Calculated properties

formula & space group & case & lab value & method & result \\
\hline
Sr4Se3O & Pm-3m & - & - & PBEsol & calculated band gap 1.79 eV \\
KMn2O4 & P21/m & - & - & r2SCAN+U & cell volume per atom 13.5 Å³/atom \\
potassium fluoroselenite (KSeO2F) & P21/m & - & - & r2SCAN+rVV10 & ΔHf -1.69 eV/atom \\
Pt3CaGe2 & Imma & - & - & r2SCAN & density 11.77 g/cm^3; cohesive energy Ec 5.18 eV/atom; DOS(EF) 0.32 per eV per atom \\
Li2PtCl6 & Fm-3m & - & - & WC & cell volume per atom 22.8 Å³/atom \\
InBPSb & R3m & +3% biaxial strain parallel to (0001), zero out-of-plane strain & - & optB88-vdW & calculated band gap 0.23 eV \\
HgCu3S3 & P-4m2 & NM calculation & - & r2SCAN & density 6.31 g/cm^3; cohesive energy Ec 3.21 eV/atom; DOS(EF) 0.448 per eV per atom \\
LaGdI5Br & P1 & - & - & r2SCAN & cell volume per atom 48.0 Å³/atom \\
CoNa5O4 & Pmmn & - & - & PBE & density 2.72 g/cm^3; formation energy with respect to competing phases 27 meV/atom; cohesive energy Ec 3.53 eV/atom; DOS(EF) 0.85 per eV per atom \\
PdTlF3 & Pm-3m & - & - & HSE06 & calculated direct gap Eg^dir 3.60 eV \\
Rb2CoI4 & P21/m & - & volume = 43.51 Å³/atom (diffraction) & r2SCAN+U & cell volume per atom 44.7 Å³/atom \\
IrZrB & Pnma & - & - & PBE & density 11.79 g/cm^3; formation energy with respect to competing phases 165 meV/atom; cohesive energy Ec 7.35 eV/atom; DOS(EF) 0.44 per eV per atom \\
Mg2Pd5Pb & P4/mmm & - & - & r2SCAN & cell volume per atom 16.3 Å³/atom \\
SiGeO4(100) slab & Cmmm & 9.2 Å thin film & - & PBE & calculated Eg (direct) 2.209 eV \\
AuNiMn2As2 & P-4m2 & - & - & r2SCAN & density 8.30 g/cm^3; cohesive energy Ec 3.67 eV/atom; DOS(EF) 0.173 per eV per atom \\
Na5Pt3B & P-62m & - & - & r2SCAN & density 7.76 g/cm^3; formation energy with respect to competing phases 202 meV/atom; cohesive energy Ec 3.29 eV/atom; DOS(EF) 0.27 per eV per atom \\